When the (10-11) surface plane of Cs6O(NO3)(N3)3 (R-3c) is calculated with r2SCAN+rVV10 (remark: perhaps lowered by a distortion), the surface energy is 0.20 J m⁻².

We ran r²SCAN on X2-Sc2SiO5 (C2/c) and found that its electron polaron coupling constant α is 5.88 and its mean polar LO phonon energy is 76 meV.

When the O vacancy (V_O) in cerussite (PbCO3) (8d site (0.09, 0.04, 0.82), growth conditions most favorable to the defect) is calculated with r2SCAN with HSE06 band edges (remark: further charges may be stable), the defect formation energy at the valence band maximum (q = +2) is -3.04 eV, the defect formation energy at the valence band maximum (q = +1) is -0.37 eV and the defect formation energy at the valence band maximum (q = 0) is 2.05 eV.

When C (I4/mmm) is calculated with LDA, the volume is 6.6 Å^3/atom. Experiment gives C (Fd-3m) a volume of 5.67 Å³/atom (313 K, diffraction).

We ran r²SCAN on SrNi3 (R-3m) and found that its ωp is 3.97 eV, its √⟨v_F²⟩ is 3.54 ×10⁵ m/s, its ρλ is 13.9 ×10⁻¹⁶ Ω m², its lowest plasma frequency ωp is 1.90 eV, its maximum Drude plasma frequency is 4.68 eV and its product of bulk resistivity and mean free path (ρ0λ) along the optimal axis is 9.91 ×10⁻¹⁶ Ω m².

When CaZrTi2O7 (C2/c) is calculated with HSE, the calculated minimum direct energy gap is 4.65 eV and the calculated band gap including spin-orbit coupling is 4.60 eV.

When the (013) surface plane of Y3C (Immm) (terminated by half a plane of Y over half a plane of Y, half a plane of C, half a plane of Y, half a plane of Y and Y) is calculated with r2SCAN+rVV10, the electron work function is 2.97 eV.

We ran PET-OMat-S (machine-learned potential) on Ca4Pt (Pm-3m) and found that its lowest q = 0 optical phonon frequency ν_opt (minus sign if imaginary) is 61.05 1/cm.

When K3LiMn2Br9 (P-3m1) is calculated with HSE, the calculated Eg (one spin channel) is 4.31 eV.

When CsMgPO4 (P2_1/c) is calculated with r²SCAN, the number of 5p electrons per cesium atom in filled states is 6.0, the cesium 5p band centre (filled states only, valence band top at zero) is -6.29 eV, the number of 3p electrons per phosphorus atom in filled states is 1.0, the phosphorus 3p band centre (filled states only, valence band top at zero) is -4.57 eV, the number of 2p electrons per oxygen atom in filled states is 5.2 and the oxygen 2p band centre (filled states only, valence band top at zero) is -2.27 eV.

We ran EAM (force field) on Pd4PtAg4 (I4/mmm) (uniaxial strain ε = -2% along [001]) and found that its lowest q = 0 optical phonon frequency ν_opt (minus sign if imaginary) is 86.37 1/cm.

We ran r²SCAN on YNi4As2 (P4_2/mnm) and found that its C_abs/V of a small sphere in water (400–700 nm) is 21 μm²/μm³ and its C_abs/V of a small sphere in water (700–1350 nm) is 6.7 μm²/μm³.

When Ba2LaWO6 (P2_1/c) is calculated with r2SCAN+U, the Curie–Weiss temperature is 8.8 K.

We ran r2SCAN with HSE06's shift on amorphous Ge28As41Se31 (at.%) (remark: a learned potential made the glass; this method failed a lab check: Tauc gap, between like materials) and found that its calculated Tauc gap is 0.988 eV.

We ran r2SCAN with HSE06 band edges on interstitial N in AlN (P42/mnm) and found that its ZPL of the conduction-band-to-defect transition (initial charge state 0) is 2.90 eV, its relaxation energy for electron capture in charge state 0 is 1.17 eV, its average phonon energy for electron capture in charge state 0 is 89 meV, its lower limit of the Huang-Rhys parameter for electron capture at q = 0 is 13.1, its classical electron capture barrier ΔEb (initial charge 0) is 0.65 eV and its emission peak energy for radiative electron capture in charge state 0 is 1.74 eV.

We ran r²SCAN on the neutral Ti vacancy (V_Ti) in Ti6CN2 (P4_2/mnm) (8j, frac. coords. 0.3 0.3 0.33, μ_Ti at the Ti-rich limit) and found that its E_form is 4.24 eV.

When LaFePtB2 (F222) is calculated with HSEsol, the volume is 14.3 Å^3/atom.

When Sr5Si2P6 (Pbam) is calculated with r2SCAN+rVV10, the rms displacement u_rms of Sr along [100] at T = 298 K is 0.096 Å, the square root of the b-axis mean-square displacement of Sr at 298 K is 0.096 Å, the root-mean-square displacement of strontium along the c axis at 298 K is 0.097 Å, the rms displacement u_rms of Si along [100] at T = 298 K is 0.083 Å, the square root of the b-axis mean-square displacement of Si at 298 K is 0.084 Å and the root-mean-square displacement of silicon along the c axis at 298 K is 0.087 Å.

When an Al substitutional on Ti (Al_Ti) in Ba2TiSnO6 (Fm-3m) is calculated with r2SCAN with HSE06 band edges, the acceptor ionization energy (-/0) is 0.85 eV and the charge-state transition level (-/0) under the CBM is 3.63 eV.

When europium-151 Mössbauer spectra of EuTc(PO4)2 (C2/m) is calculated with r²SCAN, the δ(Eu) relative to EuF3 is -10.0 mm/s, the quadrupole coupling eQV_zz at the Eu site is -21.30 mm/s, the zz component of the Eu electric-field-gradient tensor in its principal axis system is -16.9 ×10²¹ V/m² and the asymmetry parameter of the electric field gradient at Eu is 0.68.

We ran r2SCAN with HSE06 band edges on Li on Be's site in BeSiAsP (I212121) (in the growth that favours it most) and found that its defect formation energy at mid-gap is 0.99 eV.

We ran r2SCAN+rVV10 on amorphous Ge15Sb35Se50 (at.%) (remark: a learned potential made the glass; this method failed its lab check; its conductivities tend to be low) and found that its thermal conductivity at 600 K from Allen-Feldman theory is 0.163 W/(m K).

When MoF6 (P-31m) is calculated with HSE06+BSE, the electron–hole binding energy of the lowest direct excitonic state is 3.848 eV and the lowest dipole-allowed exciton energy is 2.682 eV.

We ran r2SCAN+rVV10 on LiUO2(PO4)·4H2O (P4/n) and found that its first moment of the normalized lithium partial phonon density of states is 423 1/cm, its first moment of the normalized uranium partial phonon density of states is 143 1/cm, its first moment of the normalized hydrogen partial phonon density of states is 1693 1/cm, its first moment of the normalized phosphorus partial phonon density of states is 636 1/cm and its first moment of the normalized oxygen partial phonon density of states is 431 1/cm.